First-principles data

Formula	Space group	Case	Theory	Remark	Result	lab value
NaMn2P2	I4/mmm	-	r²SCAN	-	maximum atomic magnetic moment μ_max 3.41 Bohr magnetons; Js 0.00 T; spin polarization ratio at the Fermi energy (absolute value) 0.0 %; magnetic energy difference ΔE = E_other − EFM (lowest-energy other order) -298 meV per magnetic atom	-
cubic antiperovskite Ba3NBi	-	C dopant on a N site (C(N)), C doping level: 14.3%	GGA-PBEsol	doubtful	max. atomic spin moment ms 0.529 Bohr magnetons	-
β-lithium aluminide	-	-	GGA-PBEsol	-	density of states within about 0.2 eV of the Fermi energy 0.180 states/eV per atom; ⟨vF⟩ 5.512 10⁵ m/s; ħω_p (directional average) 3.060 eV; orientationally averaged ρλ figure of merit 31.00 10⁻¹⁶ Ω m²	-
Bi2InTe3Cl3	R-3	-	r2SCAN+rVV10	-	atomic volume 31.8 Å³ per atom	-
K3Au5Cd2	Cmmm	-	r²SCAN	-	formation energy -0.29 eV per atom	-
Pt2CuIn	P4/mmm	-	GGA-PBEsol	-	compression modulus 198 GPa	-
LaNiGa	Pnma	-	r²SCAN	-	atomic volume 19.6 Å³ per atom	LaNiGa (P21/c): volume = 20.64 Å³/atom (diffraction)
CsInSnCl6	Pna21	-	HSEsol	-	atomic volume 34.7 Å³ per atom	-
K2HF	P4/mmm	+1% (110) biaxial strain	r²SCAN	-	ε(0) 6.7	-
zinc blende aluminium arsenide	F-43m	external pressure of 2 GPa	HSE	-	theoretical band gap Eg 2.09 eV	AlAs (F-43m) at ambient pressure: band gap = 2.17 eV (298 K)
TlPaO4	R-3m	-	GGA-PBEsol	-	calculated density 10.49 g/cm^3	-
SrAl4	Fmmm	-	GGA-PBEsol	-	elastic-constant Debye temperature TD 351.5 K	-
Ti2CN	I41/amd	-	GGA-PBEsol	-	ω_log 45.1 meV; London magnetic penetration depth of the defect-free crystal 42 nm; superconducting coherence length in the clean limit 854 nm; electron–phonon coupling constant times mean square phonon energy 1135 meV²	-
ScGaAl2N4	Pm	-	PET-MAD-S 1.6 (machine-learned potential)	-	compression modulus 182 GPa	-
Zn3CdSe4	P-43m	-	GGA-PBEsol	-	atomic volume 23.8 Å³ per atom	-
CaAlSiH	P3m1	on the lattice of SrAlSiH	rev-vdW-DF2	-	electron band mass 0.30 mₑ	-
wurtzite GaN	P63mc	-	PET-OMat-S (machine-learned potential)	-	atomic volume 11.8 Å³ per atom	volume = 11.52 Å³/atom (diffraction)
AgNiAl3	P3m1	-	EAM (force field)	-	atomic volume 17.1 Å³ per atom	-
LiAuS2	C2/m	-	HSE	-	theoretical band gap Eg 0.69 eV	-
B2 potassium iodide	-	+0.8% (110) biaxial strain	GGA-PBEsol	-	ε(0) 9.6	unstrained KI (NaCl structure, Fm-3m): static permittivity = 4.94
Sc2Ir5B3	P4/mbm	-	r²SCAN	-	calculated density 14.46 g/cm^3; cohesive energy 6.95 eV per atom; DOS(EF) 0.123 per eV per atom	-
CuSeO4·H2O	P-1	-	r2SCAN+rVV10	-	elastic shear modulus 24 GPa; Young's modulus E 62 GPa	-
ReO3Cl	P21/c	-	r2SCAN+rVV10	-	calculated density 5.02 g/cm^3; formation energy with respect to competing phases -1 meV per atom; cohesive energy 5.03 eV per atom	-
Al4AsP3	P-43m	-	WC	-	mh* (harmonic average over directions) 0.309 mₑ	-
Zr2BS MAX phase	-	-	r²SCAN	-	√⟨v_F²⟩ 5.19 10⁵ m/s; intermediate plasma frequency ωp normalized to the smallest ωp 2.9	-
L10 TaIr	-	-	GGA-PBE	-	calculated density 19.24 g/cm^3; formation energy with respect to competing phases -10 meV per atom; cohesive energy 8.33 eV per atom; DOS(EF) 0.73 per eV per atom	-
CsNdHf2O6	P4/mmm	-	r²SCAN	-	calculated density 6.77 g/cm^3	-
Be10Al2C5N2	P-3m1	-	r²SCAN	-	theoretical band gap Eg 0.55 eV	-
Fe2Ni2SiP	P21/m	double counting: fixed, kelvin: 600	PBEsol+DMFT at 600 K with a fixed double counting, paramagnetic	-	theoretical paramagnetic-phase band gap from dynamical mean-field theory 0.0 eV; DMFT mass enhancement 2.5; DMFT Sommerfeld coefficient Cel/T per formula unit 51.3 mJ/(mol K²); largest screened local moment along one axis from paramagnetic DMFT 1.0 Bohr magnetons; largest equal-time local moment along one axis in DMFT 1.90 Bohr magnetons	-
Y2Ga2AlInN6	P1	-0.8% (001) biaxial strain	GGA-PBE	-	electron band mass 0.35 mₑ	-
PbSb2Te4	P-3m1	-	r²SCAN	-	optical permittivity ε_opt 22.11	-
ScInAlN3	P3m1	-	GGA-PBEsol	-	compression modulus 213 GPa	-